Experimental results

| formula | unit cell volume [Å³], experimental |
|---|---|
| KB6 (Pm-3m, Z = 1) | 76 |
| YVO3 (orthorhombic distorted perovskite (GdFeO3 type), C-type orbital order, Pnma, Z = 4, 65 K, Pbnm setting, neutron powder diffraction) | 223 |
| InTe (Fm-3m, 8 atoms per cell, 298 K) | 236 |
| Sc2Cl2C (Ta2S2C type, P-3m1, 5 atoms per cell, X-ray diffraction) | 89 |